Computed values

Task: estimate the r2SCAN result for BiRhRuO6 (No. 102).
Answer: average volume per atom 11.8 Å³/atom

Q: What does LDA give for Au2AgAl (Cmmm)?
A: The average volume per atom is 16.1 Å³/atom.

Q: What does r2SCAN+rVV10 give for TlNdSiS4 (No. 11)?
A: The average volume per atom is 24.8 Å³/atom.

Q: What does HSE06 give for BaMgO2 (No. 152)?
A: The average volume per atom is 16.9 Å³/atom.

Q: What does PBEsol give for W5Mo4 (No. 139) (uniaxial strain ε = +1.5% along [110])?
A: The average volume per atom is 15.7 Å³/atom.

Task: estimate the r2SCAN+rVV10 result for Na5H29I2O24 (No. 2).
Answer: average volume per atom 9.4 Å³/atom

Q: What does r2SCAN+rVV10 give for Tl5Ag3(P2S6)2 (No. 15)?
A: The average volume per atom is 23.9 Å³/atom.

Task: estimate the PET-MAD-S 1.6+D3(BJ) (machine-learned potential) result for wurtsalt ZnZrN2 (P3m1) (at 2.5 GPa).
Answer: average volume per atom 12.0 Å³/atom

Q: What does r2SCAN give for PtGe4As2 (No. 62) (ISPIN = 1)?
A: The average volume per atom is 21.1 Å³/atom.

Task: estimate the r2SCAN result for Zr3Se4 (Cmmm).
Answer: average volume per atom 22.4 Å³/atom

Task: estimate the HSE06+D3 result for ε-indium(II) selenide (uniaxial strain ε = -1% along [0001]).
Answer: average volume per atom 29.8 Å³/atom

Task: estimate the r2SCAN result for Cs2PtGe3 (No. 189).
Answer: average volume per atom 33.5 Å³/atom

Q: What does MS0 give for Nb3Co4Al (No. 123)?
A: The average volume per atom is 13.2 Å³/atom.

Q: What does PBEsol give for TiNbAl6 (No. 67) (under 8 GPa)?
A: The average volume per atom is 14.7 Å³/atom.

Task: estimate the r2SCAN result for Fe7GaN2 (No. 225).
Answer: average volume per atom 10.9 Å³/atom

Task: estimate the r2SCAN result for KMoBr6 (R-3m).
Answer: average volume per atom 32.6 Å³/atom

Task: estimate the PBE0 result for Mo3WO12 (No. 8).
Answer: average volume per atom 14.0 Å³/atom

Task: estimate the WC result for KCuCl2 (No. 166).
Answer: average volume per atom 35.0 Å³/atom

Task: estimate the r2SCAN+rVV10 result for Bi4Sb2S9 (No. 15).
Answer: average volume per atom 27.7 Å³/atom

Q: What does MACE-MPA-0 (machine-learned potential) give for AgGeP2 (I-42d)?
A: The average volume per atom is 21.4 Å³/atom.

Task: estimate the r2SCAN+U result for Na2PbNiO4 (No. 24).
Answer: average volume per atom 11.8 Å³/atom

Task: estimate the r2SCAN result for Y3PbC (No. 221).
Answer: average volume per atom 23.6 Å³/atom

Task: estimate the r2SCANh result for zinc blende beryllium telluride.
Answer: average volume per atom 22.6 Å³/atom

Q: What does r2SCAN+U give for Mg7CrMo16O32 (No. 23)?
A: The average volume per atom is 12.2 Å³/atom.

Q: What does r2SCAN give for Zr4GaC2Sb (No. 187)?
A: The average volume per atom is 17.5 Å³/atom.

Task: estimate the r2SCAN+U result for ZnFeInO4 (P4122).
Answer: average volume per atom 11.6 Å³/atom

Q: What does rVV10 give for Ag2GeS3 (No. 36)?
A: The average volume per atom is 23.2 Å³/atom.
When Ag2GeS3 (Cmc21) is measured, the volume is 22.06 Å³/atom (diffraction).

Q: What does AM05 give for Cd6S2SeTe3 (Cm) (+2% biaxial strain in the (001) plane)?
A: The average volume per atom is 31.0 Å³/atom.

Task: estimate the r2SCAN result for SrLaAuTe3 (Pnma).
Answer: average volume per atom 33.0 Å³/atom

Q: What does rVV10 give for Sc2Te2ClBr (No. 8)?
A: The average volume per atom is 33.5 Å³/atom.

Q: What does PET-OMAD-S+D3(BJ) (machine-learned potential) give for PbBrI (R-3m) (+1% biaxial strain in the (0001) plane)?
A: The average volume per atom is 35.4 Å³/atom.

Q: What does r2SCAN+rVV10 give for Tl3LaBr6 (No. 14)?
A: The average volume per atom is 36.0 Å³/atom.